AgIrSc2 in Fm-3m; r2SCAN; incompressibility 132 GPa
BaRhZn2 in R-3m; r2SCAN; volume 23.5 Å^3/atom
Cd7Te8Zn in F-43m, Cu dopant on a Cd site; the study of a defect (r²SCAN+rVV10, against HSE06's band edges, with one trapped carrier's self-interaction removed); defect formation energy E_f (EF at midgap, most favorable chemical potentials) 0.20 eV; defect formation energy E_f (most stable site, EF at mid-gap, growth conditions favoring the defect) 0.20 eV
In2LuSn in P4/mmm; r2SCAN; closest In–In contact distance 3.18 Å; closest Lu–Sn contact distance 3.18 Å
Ca2N2Sn3Sr5 in Cmmm; r2SCAN; single-crystal elastic constant C11 93.1 GPa; single-crystal elastic constant C12 23.9 GPa; single-crystal elastic constant C13 23.7 GPa; single-crystal elastic constant C22 69.1 GPa; single-crystal elastic constant C23 19.1 GPa; single-crystal elastic constant C33 96.2 GPa
Cu3Mn2Pt3 in Pmmm; r2SCAN; enthalpy of formation -0.41 eV per atom
AgSbTe2 (silver antimony ditelluride) in P-3m1, neutral Ag antisite on the Sb site (site 2 of 2), supercell size: 36 atoms; r2SCAN; density of electronic states g(E) within roughly 0.4 eV on either side of the Fermi level 0.425 states/eV per atom
Sn(IO3)4 (stannic iodate) in P-1, Cl dopant on an O site, on the 2i (0.27, 0.14, 0.55) site; r²SCAN+rVV10 with HSE06 band edges; zero-phonon line energy E_ZPL for capture of a hole by the defect with charge -1 2.27 eV; relaxation energy for hole capture in charge state -1 0.85 eV; avg. phonon energy (h⁺ capture at q = -1) 49 meV; ΔEb (classical, nonradiative hole capture, q = -1) 0.59 eV; luminescence peak if a centre of charge -1 captures a hole radiatively 1.42 eV; PL band width W(300 K) for hole capture by the -1 state 0.56 eV
CsSrSb in P4/nmm; HSE06; enthalpy of formation -0.91 eV per atom
WSe2 (tungsten(IV) selenide) in P63/mmc; HSE06+D3, of the electrons alone, at long wavelengths; refractive index n 3.494; birefringence Δn 1.005; vs observed: refractive index = 4.5, size of the birefringence = 1.34 (layered, uniaxial, at 1550 nm, optically negative, spectroscopic ellipsometry)
U4Tc7Si6 in Im-3m; r2SCAN; volume 16.2 Å^3/atom
C6H10N8O5 in P-1; r²SCAN+rVV10; electron effective mass mn* (density of states) 7.9 mₑ; conduction-band effective DOS at 300 K 5.6e+20 per cm³; energy distance from the lowest conduction band to the next 0.01 eV; hole effective mass 6.6 mₑ; hole density-of-states effective mass 7.7 mₑ; Nv at 300 K 5.3e+20 per cm³
KCN (potassium cyanide) in Pmmn, applied [001]–[100] shear of +6.75%; HSE06+BSE; binding energy of the first direct exciton 3.162 eV; lowest optically allowed excitonic transition energy 3.837 eV; RI at 589 nm (incl. excitons) 1.557; vs observed: unstrained KCN (cubic, Fm-3m): refractive index = 1.41 (at 589 nm)
NiRh on an a-HfO2 substrate; r²SCAN with HSE06 band edges (remark: a learned potential made the glass; doubtful); p-type SBH 3.30 eV
Ga4Sc3 in Immm; r2SCAN; single-crystal elastic constant C44 68.4 GPa; single-crystal elastic constant C55 55.5 GPa; single-crystal elastic constant C66 90.1 GPa
Pa2Pb2S7 in Imm2; HSE06; calculated energy gap 1.36 eV